| formula | symmetry | case | functional | remark | result | expt. |
|---|---|---|---|---|---|---|
| KNaAg2C4N4 | P2/m, monoclinic | at a pressure of 6 GPa | HSE06 hybrid DFT | - | lowest optical phonon at the zone centre (negative if imaginary) 31.37 cm⁻¹ | - |
| Si0.81P0.19O2.095 glass | - | - | r2SCAN+rVV10 | a learned potential made the glass | electronic dielectric constant 2.18; static dielectric constant 4.04 | - |
| ScAu3 | Pmmn, orthorhombic | - | WC | - | volume 18 Å³/atom | - |
| SrRuSbO6 | P312, trigonal | calculated at 600 K | r2SCAN meta-GGA | - | median free path (heat carriers) 14 nm; median speed (heat carriers) 2.7 km/s; median lifetime (heat carriers) 5.4 ps | - |
| CeGdO2Te | I4mm, tetragonal | - | r2SCAN meta-GGA | - | electrons per atom (filled shells, Te 5p) 4.7; band centre from the valence band top (filled shells, Te 5p) -2.90 eV | - |
| Mn3GeC | Pm-3m | - | r2SCAN meta-GGA | - | bulk modulus 99 GPa | - |
| MnGaSn2S5 | Cmc21 | - | r2SCAN+rVV10 | - | net magnetic moment 0.0 μB/atom | - |
| ScTiRu | P-62m, hexagonal | - | r2SCAN meta-GGA | - | volume 18 Å³/atom | - |
| CoNiPd6 | P4/mmm | - | r2SCAN meta-GGA | - | resistivity times mean free path along worst axis 8.06 ×10⁻¹⁶ Ω m²; spin polarisation of current 36 % | - |
| La3RhGa3Sn2 | P-62m, hexagonal | - | r2SCAN meta-GGA | - | reflectance (450 nm) 51 %; reflectance (550 nm) 48 %; reflectance (633 nm) 53 %; reflectance (650 nm) 54 % | - |
| Zn3Al2SeS5 | R3, rhombohedral | - | r2SCAN meta-GGA | signs depend on the cell's orientation | ions' part of the Pockels coefficient (r51) 0.32 pm/V; ions' part of the Pockels coefficient (r13) 0.17 pm/V; ions' part of the Pockels coefficient (r11) 0.32 pm/V; ions' part of the Pockels coefficient (r41) 0.12 pm/V; ions' part of the Pockels coefficient (r22) -0.05 pm/V | - |
| GeSi2 | P-3m1, trigonal | -3% isotropic strain within the (0001) plane | Tersoff (force field) | - | energy relative to the unstrained cell 25.16 meV/atom; mean in-plane stress, positive in tension -6.657 GPa | - |
| Nb2Sn3Te10 | P-3m1, trigonal | - | r2SCAN+rVV10 | - | formation energy -0.2 eV/atom | - |
| In2Al2PAs3 | P3m1, trigonal | - | r2SCAN meta-GGA | - | calculated smallest direct gap 1.270 eV | - |
| beta-silver iodide | P6_3mc, hexagonal | - | r2SCAN+rVV10 | - | highest phonon frequency 127 cm-1; mean phonon frequency 77 cm-1; Debye temperature of the mean phonon frequency 147 K; widest phonon gap 16 cm-1; zero point energy 14.3 meV/atom; isochoric specific heat at 298 K 0.209 J/(g K) | Debye temperature = 116 K (β, single crystal) |
| tantalum nitride | P-62m, hexagonal | - | r2SCAN meta-GGA | - | bulk modulus 327 GPa | bulk modulus = 288 GPa (powder, synchrotron X-ray diffraction in a diamond anvil cell) |